Simulation summary

- LaSeF [P-6m2]: r2SCAN lowest zone-center optical phonon frequency (negative if imaginary) 124.0 1/cm, average linear CTE at 300 K 11.46 10⁻⁶/K, linear thermal expansivity normal to the c-axis at 300 K 10.16 10⁻⁶/K, c-axis coefficient of thermal expansion (CTE) at 300 K 14.06 10⁻⁶/K, mode-averaged Grüneisen parameter at T = 300 K 1.607, constant-pressure heat capacity at 300 K 71.01 J/(mol K)
- Sr<sub>2</sub>AgSi<sub>3</sub> [Fddd]: r2SCAN energy above the convex hull 0.0 meV atom⁻¹, cohesive energy of the solid 3.94 eV/atom, electronic DOS g(E<sub>F</sub>) 0.18 per eV per atom, band value of the electronic specific heat coefficient 2.58 mJ/(mol K²), D<sub>calc</sub> 4.25 g cm⁻³
- InMoS<sub>2</sub> [P6<sub>3</sub>/mmc]: r2SCAN+rVV10 energy above the convex hull 77 meV atom⁻¹, cohesive energy of the solid 4.37 eV/atom, electronic DOS g(E<sub>F</sub>) 0.39 per eV per atom, band value of the electronic specific heat coefficient 3.68 mJ/(mol K²), D<sub>calc</sub> 5.73 g cm⁻³
- 1H-CaAlSi [P-6m2]: r2SCAN energy above the convex hull 0.0 meV atom⁻¹, cohesive energy of the solid 3.89 eV/atom, electronic DOS g(E<sub>F</sub>) 0.32 per eV per atom, band value of the electronic specific heat coefficient 2.25 mJ/(mol K²), D<sub>calc</sub> 2.36 g cm⁻³
- Pd<sub>4</sub>Ag<sub>3</sub>Ga [I4/mmm]: r2SCAN energy above the convex hull 31 meV atom⁻¹, cohesive energy of the solid 3.74 eV/atom, electronic DOS g(E<sub>F</sub>) 0.22 per eV per atom, band value of the electronic specific heat coefficient 4.24 mJ/(mol K²), D<sub>calc</sub> 10.89 g cm⁻³
- Sn-substituted Ag<sub>9</sub>In<sub>4</sub> (3 of 16 In sites): r2SCAN ΔV/V on formation from the elements -5.78 %, formation enthalpy -0.0380 eV/atom, energy relative to the lowest-energy decomposition products 0.0098 eV/atom
- HfZr<sub>2</sub>CrC<sub>4</sub> [C2/m], using the HfTi<sub>2</sub>CrC<sub>4</sub> cell parameters: PBEsol+DMFT γ<sub>el</sub> 17.360 mJ/(mol K²)
- TaNb<sub>2</sub>Ru<sub>5</sub> [Pbam]: r2SCAN energy above the convex hull 0.0 meV atom⁻¹, cohesive energy of the solid 6.87 eV/atom, electronic DOS g(E<sub>F</sub>) 0.36 per eV per atom, band value of the electronic specific heat coefficient 6.72 mJ/(mol K²), D<sub>calc</sub> 11.87 g cm⁻³, formation enthalpy with spin-orbit coupling -0.334 eV/atom
- Ca<sub>2</sub>V<sub>2</sub>O<sub>7</sub> [P-1]: r2SCAN S<sub>vib</sub>(50 K) 12 J/(mol K), S<sub>vib</sub>(100 K) 52 J/(mol K), S<sub>vib</sub>(200 K) 140 J/(mol K), S<sub>vib</sub>(298 K) 213 J/(mol K), S<sub>vib</sub>(600 K) 374 J/(mol K), S<sub>vib</sub>(1000 K) 506 J/(mol K); vs experiment: standard entropy 220.5 J/(mol K) (298 K)
- CaFe<sub>2</sub>SiP(100) surface [I4mm], film 7.7 angstroms in thickness: PBEsol+DMFT γ<sub>el</sub> 46.500 mJ/(mol K²)
- layered hexagonal MgMoN<sub>2</sub>, P = 3 GPa: PBEsol lowest zone-center optical phonon frequency (negative if imaginary) 125.6 1/cm, average linear CTE at 300 K 5.147 10⁻⁶/K, linear thermal expansivity normal to the c-axis at 300 K 4.867 10⁻⁶/K, c-axis coefficient of thermal expansion (CTE) at 300 K 5.706 10⁻⁶/K, mode-averaged Grüneisen parameter at T = 300 K 1.452, constant-pressure heat capacity at 300 K 67.20 J/(mol K)
- FeAuBi<sub>4</sub> [P2/m]: PBEsol+DMFT γ<sub>el</sub> 29.184 mJ/(mol K²)
- PtCu3 [Pm-3m]: r2SCAN energy above the convex hull 0.0 meV atom⁻¹, cohesive energy of the solid 4.50 eV/atom, electronic DOS g(E<sub>F</sub>) 0.39 per eV per atom, band value of the electronic specific heat coefficient 3.72 mJ/(mol K²), D<sub>calc</sub> 12.81 g cm⁻³, formation enthalpy with spin-orbit coupling -0.147 eV/atom; vs experiment: formation enthalpy -43.2 kJ/mol
- BaInAl [C2/m]: r2SCAN energy above the convex hull 10 meV atom⁻¹, cohesive energy of the solid 3.14 eV/atom, electronic DOS g(E<sub>F</sub>) 0.13 per eV per atom, band value of the electronic specific heat coefficient 0.96 mJ/(mol K²), D<sub>calc</sub> 5.16 g cm⁻³
- Cu<sub>2</sub>Cr<sub>3</sub>NbS<sub>8</sub> [Pmna]: r2SCAN energy above the convex hull 0.0 meV atom⁻¹, cohesive energy of the solid 4.40 eV/atom, electronic DOS g(E<sub>F</sub>) 0.019 per eV per atom, band value of the electronic specific heat coefficient 0.6 mJ/(mol K²), D<sub>calc</sub> 4.28 g cm⁻³
- amorphous Sb35Ge7Te58: r2SCAN+rVV10 (remark: a learned potential made the glass) vibrational contribution to the entropy at 300 K 6.01 k_B per atom, ZPE 17.3 meV atom⁻¹